First-principles data

compound & space group & system & method & remark & result & experimental value \\
\hline
SrTa2F11 & Ibam & - & r²SCAN & - & V$_{zz}$(Sr) -1.67 ×10²¹ V/m²; EFG asymmetry (Sr) 0.19; Sr quadrupolar coupling magnitude 12.3 MHz; position of the highest-frequency peak in the strontium NQR spectrum 2.05 MHz; V$_{zz}$(Ta) 24.1 ×10²¹ V/m²; EFG asymmetry (Ta) 0.69 & - \\
MgO & - & Cl migration by the interstitial mechanism, rock-salt, charge -1 & HSE06 & this method missed its lab check & three-dimensional diffusion barrier 0.94 eV & - \\
Mn$_{5}$CrO$_{8}$ & No. 12 & - & r2SCAN+U & - & percent a-axis strain at 1% volumetric strain 0.38; percent change in lattice parameter b per 1% change in volume 0.28; percent c-axis strain at 1% volumetric strain 0.29 & - \\
La$_{2}$Zr$_{2}$O$_{5}$Te$_{2}$ & No. 139 & - & r2SCAN+rVV10 & - & E_above_hull 99 meV per atom; cohesive energy (E$_{coh}$) 6.77 eV/atom; mass per unit volume 5.85 g/cm³; E$_{form}$ (SOC) -3.160 eV/atom & - \\
Sr3Cu2RhO9 & P-3m1 & - & r²SCAN & - & atomic volume 11.7 A^3/atom & - \\
La$_{2}$HfZrP$_{4}$ & No. 10 & - & r²SCAN & - & V$_{zz}$(Hf) -3.80 ×10²¹ V/m²; EFG asymmetry (Hf) 0.02; Hf quadrupolar coupling magnitude 309 MHz; position of the highest-frequency peak in the hafnium NQR spectrum 66.3 MHz; V$_{zz}$(Zr) -1.82 ×10²¹ V/m²; EFG asymmetry (Zr) 0.02 & - \\
ordered Hf$_{0.5}$Zr$_{0.5}$O$_{2}$ & No. 7 & oxygen-site vacancy next to a zirconium-site vacancy, an ordered alloy & HSE06 & the host may rearrange around v_O–v_Zr(+2); a lower state of v_O–v_Zr(+2) may be missing; shallow levels aren't counted & highest stable q 2 e & - \\
HgTaPd & No. 129 & - & HSE06 & - & E$_{f}$ -0.29 eV/atom & - \\
YSc$_{2}$MgPt$_{4}$ & No. 166 & - & r²SCAN & - & partial DOS of Y 4d states at E$_{F}$ per eV and Y atom 0.68; partial DOS of Sc 3d states at E$_{F}$ per eV and Sc atom 0.74; partial DOS of Pt 5d states at E$_{F}$ per eV and Pt atom 0.20 & - \\
Al$_{2}$P$_{4}$S$_{13}$ & No. 2 & - & r2SCAN+rVV10 & - & E_above_hull 0.0 meV per atom; cohesive energy (E$_{coh}$) 3.76 eV/atom; mass per unit volume 2.24 g/cm³ & - \\
MgCd$_{2}$O$_{3}$ & No. 44 & - & r2SCAN+rVV10 & - & calculated band gap 0.91 eV & - \\
Mg$_{2}$AuZn$_{3}$ & No. 166 & - & PET-OMat-S (machine-learned potential) & - & bulk elastic modulus 74 GPa & - \\
CsErZnTe$_{3}$ & No. 63 & - & PBE+D3 & 4f levels left out & calculated band gap 1.33 eV & band gap = 2.12 eV (approximate value) \\
hexagonal La$_{2}$O$_{3}$ & No. 164 & aluminum atom occupying a lanthanum lattice site next to a nitrogen atom occupying an oxygen lattice site & r²SCAN & the host may rearrange around Al_La–N_O(+7); Al_La–N_O(+7) may not be converged; the host may rearrange around N_O(+7); N_O(+7) may not be converged & binding energy E$_{b}$ for Al$_{La}^{0}$ + N$_{O}^{7+}$ → (Al$_{La}$–N$_{O}$)$^{7+}$ (positive = bound) 1.92 eV & - \\
(021) Mn$_{3}$B surface & No. 63 & Mn-terminated, with MnB beneath & r²SCAN & - & isotropic part of the surface stress tensor (positive for tension) 0.8 N/m & - \\
YRh$_{2}$Ga & No. 166 & - & r²SCAN & - & bulk elastic modulus 154 GPa & - \\
Ni3(P2O7)2 & P21/c & - & r2SCAN+U & - & minimum P–O interatomic distance 1.48 Å; minimum Ni–O interatomic distance 1.88 Å & - \\
Si-III & - & -1.5% uniaxial strain along [001] & PBEsol & - & atomic volume 17.8 A^3/atom & unstrained Si (Ia-3): volume = 18.26 Å³/atom (diffraction) \\
bodieite (Bi$_{2}$(SO$_{4}$)(TeO$_{3}$)$_{2}$) & - & oxygen-site vacancy, site 8f at 0.08 0.01 0.3 & DD-RSH-CAM & further charges may be stable; From another starting structure this defect rearranged the whole cell, so a lower form exists, its energies are upper limits, and its levels may be wrong & double donor level (2+/1+) above E$_{v}$ 3.18 eV; double donor level (2+/1+) below E$_{c}$ 2.93 eV; donor level (1+/0) above E$_{v}$ 3.21 eV; donor level (1+/0) below E$_{c}$ 2.90 eV & - \\
CaInF5 & C2/c & - & r²SCAN & - & B/G 2.65; v$_{l}$ 5.44 km s⁻¹; transverse acoustic velocity 2.73 km s⁻¹; average sound velocity 3.06 km s⁻¹; θ$_{Debye}$ 360 K; minimum lattice thermal conductivity 0.95 W/m·K & - \\
Ba$_{2}$ZnGe & No. 160 & - & HSE06 & - & E$_{f}$ -0.42 eV/atom & - \\
UAl$_{3}$C$_{3}$ & No. 194 & - & r²SCAN & - & minimum Al–C interatomic distance 1.96 Å; minimum U–C interatomic distance 2.59 Å & - \\
In$_{5}$AlN$_{4}$Sb$_{2}$ & No. 25 & - & PET-OMat-S (machine-learned potential) & - & E$_{f}$ 0.09 eV/atom & - \\
GaSb/In$_{0.4375}$Al$_{0.5625}$As$_{0.625}$Sb$_{0.375}$ interface, coherently strained to (001)-oriented GaSb & - & - & HSE06 with spin–orbit coupling & - & conduction-band edge of In$_{0.4375}$Al$_{0.5625}$As$_{0.625}$Sb$_{0.375}$ above that of GaSb -0.070 eV; valence-band edge of GaSb above that of In$_{0.4375}$Al$_{0.5625}$As$_{0.625}$Sb$_{0.375}$ 0.497 eV; calculated energy gap of GaSb 0.589 eV; calculated energy gap of In$_{0.4375}$Al$_{0.5625}$As$_{0.625}$Sb$_{0.375}$ 1.017 eV & - \\
CoSc$_{7}$Br$_{12}$ & No. 148 & - & r2SCAN+rVV10 & - & energy separation between the two highest valence bands 0.00 eV & - \\
Sr$_{2}$YCu$_{2}$CoO$_{7}$ & No. 46 & - & r2SCAN+U and HSE06 & - & effective e$_{33}$ along the optimum direction 0.46 C m⁻²; largest longitudinal piezoelectric modulus d 2.4 pC/N; highest shear-mode piezoelectric charge coefficient 4.6 pC/N; magnitude of the hydrostatic piezoelectric strain constant 0.0 pC/N; maximum longitudinal piezoelectric voltage coefficient 16.7 mV m/N; highest electromechanical coupling constant K² (thickness mode) 0.6 % & - \\
Ti$_{5}$WC$_{5}$ & No. 12 & - & r²SCAN & - & spectral reflectance R(λ) at 450 nm 43 %; spectral reflectance R(λ) at 550 nm 46 %; spectral reflectance R(λ) at 633 nm 53 %; spectral reflectance R(λ) at 650 nm 53 % & - \\
K$_{2}$Ca$_{2}$YCu$_{4}$Sn$_{4}$ & No. 166 & - & r2SCAN+rVV10 & - & net spin moment 0.00 μB per atom & - \\
(010) Rb$_{2}$Ga$_{2}$O(BO$_{3}$)$_{2}$ surface & No. 14 & O-terminated, with 2 O beneath & r²SCAN & - & occupied surface-state energy relative to the VBM 1.72 eV; isotropic part of the surface stress tensor (positive for tension) -0.1 N/m & - \\
Sr$_{3}$Mg$_{4}$Pd$_{4}$ & No. 71 & - & r²SCAN & - & maximum ρλ over the transport axes 31.9 ×10⁻¹⁶ Ω m² & - \\
MnTiVSe$_{4}$ & No. 8 & - & r2SCAN+U and PBEsol+U & - & C$_{11}$ 95.6 GPa; C$_{12}$ 28.6 GPa; C$_{13}$ 33.2 GPa; C$_{22}$ 117 GPa; C$_{23}$ 34.3 GPa; C$_{33}$ 101 GPa & - \\
Cs$_{2}$HfCl$_{4}$Br$_{2}$ & No. 139 & - & PET-OMAD-S (machine-learned potential) & - & E$_{f}$ -2.00 eV/atom & - \\